DFT results

Compound  Symmetry  System  expt.  Functional  Remark  Result
SrSiN2  P21/c  holes  -  r2SCAN with spin–orbit coupling  -  thermopower S with 1e+18 carriers/cm³ at 300 K 565 μV/K; thermopower S with 1e+19 carriers/cm³ at 300 K 368 μV/K; thermopower S with 1e+20 carriers/cm³ at 300 K 187 μV/K; thermopower S with 1e+21 carriers/cm³ at 300 K 79 μV/K
InSbTe3  P2_1/m, no. 11  -  -  r2SCAN+rVV10  -  rigidity modulus 9 GPa; Young modulus 23 GPa
Cu2SiSeS2  Imm2, no. 44  -  -  r²SCAN  -  electron polaron coupling constant α 0.252; conduction-band polaron binding energy 10 meV; electron polaron mass 0.36 m0; hole Fröhlich coupling constant 0.464; hole polaron binding energy 19 meV; effective mass of the hole polaron 1.2 m0
Pd8Cu  I4/mmm, no. 139  -  -  r²SCAN  -  unscreened free-carrier plasma energy ħω_p 6.08 eV; lowest bare plasma energy over all polarisations 6.01 eV; ħω of the lowest plasmon 7.82 eV; LSPR quality factor −ε′/ε″ (λ = 633 nm) 0.86; fraction of incident sunlight absorbed by an opaque specimen 25 %; luminous transmittance of a 10 nm thick film 22 %
In4SnBi  Pmma  -  -  r²SCAN  -  bulk resistivity times mean free path along the axis where the product is largest 18.3 ×10⁻¹⁶ Ω m²
Sc2HfZrP4  P2/m  -  -  r²SCAN  -  magnitude of the Zr quadrupole coupling constant 4.53 MHz; highest ν_NQR(Zr) 1.35 MHz
In2GaAlSb3As  P1, no. 1  under biaxial strain of +1% in the (001) plane  -  PET-MAD-S 1.6 (machine-learned potential)  -  lowest q = 0 optical phonon frequency ν_opt (minus sign if imaginary) 52.73 cm⁻¹
oP10-FeB4  -  uniaxially strained by +2% along [010]  unstrained FeB4 (Pnnm): volume 7.28 Å³/atom (diffraction)  MACE-MPA-0 (machine-learned potential)  -  cell volume per atom 7.1 Å³/atom
sodium in an interstitial site at the Si(111)/SiO2 interface, abrupt-interface model  -  impurity sheet density 1.95×10¹⁴ cm⁻²  -  r²SCAN  energies inside the insulator are largely the cost of charging the slab; a lone dopant may differ; an idealized interface; this method failed its lab check  energy change on moving from the main interface site to an interstitial site in the bulk of silicon 2.42 eV; relative total energy with the impurity replacing an interfacial O atom, main interface site as zero 0.00 eV; interfacial interstitial energy relative to the main interface site 0.00 eV; relative energy of an interstitial in the bulk of SiO2 (main interface site as zero) 1.06 eV
SrAg2SiSe4  I222, no. 23  -  -  r2SCAN+rVV10 and r2SCAN  -  centre wavenumber of the strongest Raman band 223 cm⁻¹; percentage share of the strongest Raman line in the spectrum's area 41; scattering efficiency of the strongest Raman line 2200 ×10⁻⁹ per cm per sr; total Raman scattering efficiency S 5400 ×10⁻⁹ per cm per sr; mean ε∞ 6.83
Ba3PCl3  Pm-3m  -  -  r2SCAN+rVV10, harmonic  -  ω_min at cell-doubling q-points (r2SCAN, negative if imaginary) 30 cm⁻¹; largest vibrational wavenumber at the Brillouin-zone centre (r2SCAN, LO shift omitted) 175 cm⁻¹; lowest Γ-point optical phonon frequency (r2SCAN, negative if imaginary) 43 cm⁻¹; first moment of the normalized r2SCAN phonon density of states 115 cm⁻¹; r2SCAN-calculated energy of zero-point motion 21.3 meV/atom; r2SCAN first phonon gap ω_top/ω_bottom (no gap = 1) 1
(211) Pb2CdUO8 surface  Pmmm, no. 47  -  -  r²SCAN  -  surface formation energy 0.75 J m⁻²